First-principles data

Li2MnHf2Se6 (C2/m)
functional: r2SCAN + SOC
magnetocrystalline anisotropy K: 0.012 MJ/m³
magneto-crystalline anisotropy energy E_MCA: 0.018 meV per magnetic atom

SnRhV (F-43m, #216)
functional: r²SCAN
average net Bader charge per V atom: 1.16 e
average net Bader charge per Rh atom: -1.41 e
average net Bader charge per Sn atom: 0.25 e

Re2Ac3O10 (C2/m, #12)
functional: r²SCAN
Ac 6d electron count per atom (filled states): 1.0
centre of gravity of the occupied Ac 6d states with respect to the top of the valence band: -4.45 eV
Ac 5f electron count per atom (filled states): 0.4
centre of gravity of the occupied Ac 5f states with respect to the top of the valence band: -3.86 eV
Re 5d electron count per atom (filled states): 4.2
centre of gravity of the occupied Re 5d states with respect to the top of the valence band: -5.62 eV

LaBa3Te4 (Cmmm, #65), (201)-oriented surface, outermost layer Te, subsurface Ba3LaTe2
functional: r2SCAN+rVV10
direction-averaged surface stress (tensile positive): 0.6 N/m

C21H15F2NO (P21, #4)
functional: r2SCAN + SOC
SOC-induced valence-band spin splitting: 0.00 meV
spin-orbit-induced spin splitting in the conduction band: 0.00 meV

NbRhO4 (I41md, #109), T = 300 K
functional: r²SCAN
50% thermal conductivity accumulation frequency: 82 cm-1
90% thermal conductivity accumulation frequency: 221 cm-1

UAgBa2O6 (C2/m, #12)
functional: r²SCAN
Vzz(Ag): -4.04 ×10²¹ V/m²
(Vxx − Vyy)/Vzz at the Ag site: 0.53
Vzz(Ba): -4.24 ×10²¹ V/m²
(Vxx − Vyy)/Vzz at the Ba site: 0.37
abs(CQ) for Ba: 24.2 MHz
highest Ba NQR frequency: 12.4 MHz

ScSe2 (P-1)
functional: r2SCAN and r2SCAN+rVV10
max. polar LO freq.: 322 cm-1

monoclinic niobium(IV) telluride (C2/m, #12)
functional: optB86b-vdW
cell volume per atom: 26.2 A^3/atom
observed: volume = 26.20 Å³/atom (diffraction)

Fe3Ge (Pm-3m), -3% uniaxial strain along [111], other dimensions held
functional: BEEF-vdW
lowest Γ-point phonon frequency excluding acoustic modes (imaginary reported as negative): 175.8 cm-1

K2TiO4 (Cc, #9)
functional: HSE06
net spin moment: 0.00 μB/atom

ZnNaCsTe2 (C2/c, #15)
functional: r2SCAN+rVV10
mass density: 4.41 g/cm3
ΔE vs. competing phases: 23 meV/atom
E_coh: 2.68 eV per atom

Pd8AuSi2 (P1)
functional: r²SCAN
ρλ figure of merit along the worst transport axis: 24.0 ×10⁻¹⁶ Ω m²

calcium scandium oxide (CaSc2O4) (Cmcm, #63)
functional: r²SCAN
elastic stiffness constant C44: 104 GPa
elastic stiffness constant C55: 58.4 GPa
elastic stiffness constant C66: 90.3 GPa

Ta5W4Ru (P4/mmm), 99Ru Mössbauer spectrum
functional: r²SCAN
isomer shift (IS) at the Ru site relative to Ru metal: -0.05 mm/s
signed quadrupole coupling constant (QCC) of Ru: -0.51 mm/s
Vzz(Ru): -6.52 ×10²¹ V/m²
(Vxx − Vyy)/Vzz at the Ru site: 0.00

Ga2Pd3Sr2 (C2/m, #12)
functional: r²SCAN
optical dielectric constant (real part, 633 nm): -4.6
imaginary part of the dielectric function at 633 nm: 9.6

Ni2CaF6 (P-31m, #162)
functional: r2SCAN+U
remark: without LO-TO splitting
highest-frequency Γ mode without LO–TO splitting: 473 cm-1

Ag2CsP (I41/amd, #141)
functional: HSE06
calculated band gap: 1.74 eV

PbNiSe2O6 (Cmc21, #36), T = 300 K
functional: r2SCAN+U
grain-interior phonon thermal conductivity parallel to a at 100 nm grain size: 1.6 W/m-K
κL ∥ b (within one 100 nm grain): 1.2 W/m-K
lattice thermal conductivity along the c axis within a single 100 nm grain: 0.55 W/m-K

GaCo3 (Fm-3m, #225), (111)-oriented surface, outermost layer Ga, subsurface Co
functional: r²SCAN
work function Φ: 4.45 eV

Zn3AgMg2 (R-3m, #166)
functional: r²SCAN
enthalpy of formation: -0.18 eV per atom

CoMn3Ta4 (Pmmm, #47)
functional: r²SCAN
Ta 5d electron count per atom (filled states): 4.0
occupied Ta 5d band center relative to the Fermi level: -2.86 eV
Mn 3d electron count per atom (filled states): 6.0
occupied Mn 3d band center relative to the Fermi level: -1.96 eV
Co 3d electron count per atom (filled states): 7.7
occupied Co 3d band center relative to the Fermi level: -2.87 eV

Hf3Br2Cl4 (P3m1, #156)
functional: HSEsol
calculated smallest valence-to-conduction band gap at the same k-point: 2.093 eV

Ba2CaO3 (P-3m1)
functional: TASK
excess of the minimum direct energy gap over Eg (DFT, TASK functional): 0.13 eV

C15H10F2O (P-1, #2)
functional: r2SCAN+rVV10
electron band mass: 3.50 m0

LaCu2GaSi (I4mm)
functional: r²SCAN
mean Bader atomic volume of lanthanum: 21.3 Å3
mean Bader atomic volume of copper: 15.3 Å3
mean Bader atomic volume of gallium: 17.8 Å3
mean Bader atomic volume of silicon: 18.8 Å3

strontium metaphosphate (SrP2O6) (C2/c, #15)
functional: r²SCAN
conduction-band density-of-states effective mass: 0.51 m0
effective conduction band density of states (300 K): 9.2e+18 per cm³
spacing of the two lowest CBs: 1.64 eV
hole mass: 6.6 m0
hole DOS effective mass: 6.5 m0
effective DOS Nv (T = 300 K): 4.2e+20 per cm³

barium zinc oxide (BaZnO2) (P3121, #152), native oxygen interstitial
functional: HSE06
(0/2−) transition level above the valence band: 1.77 eV
(0/2−) transition level below the conduction band: 2.17 eV

Pt6NiTi (P4/mmm, #123)
functional: r²SCAN
free-carrier plasma frequency: 4.35 eV
root mean square (RMS) electron velocity on the Fermi surface: 3.32 ×10⁵ m/s
λ × ρ0: 9.62 ×10⁻¹⁶ Ω m²
minimum unscreened plasma frequency: 3.99 eV
plasma frequency along the direction where it is highest: 4.98 eV
ρλ product along the best axis: 7.22 ×10⁻¹⁶ Ω m²

Mg2Pb2Se3Te (Cm)
functional: PBEsol
ε(0): 49.1

Cd2Sn2SbP3 (C2), C on Sb's site
functional: HSE06
(0/−) acceptor level above the valence band: 0.03 eV
(0/−) acceptor level below the conduction band: 0.78 eV

cesium metaniobate (CsNbO3) (P21/c, #14)
functional: HSE06
calculated band gap: 5.06 eV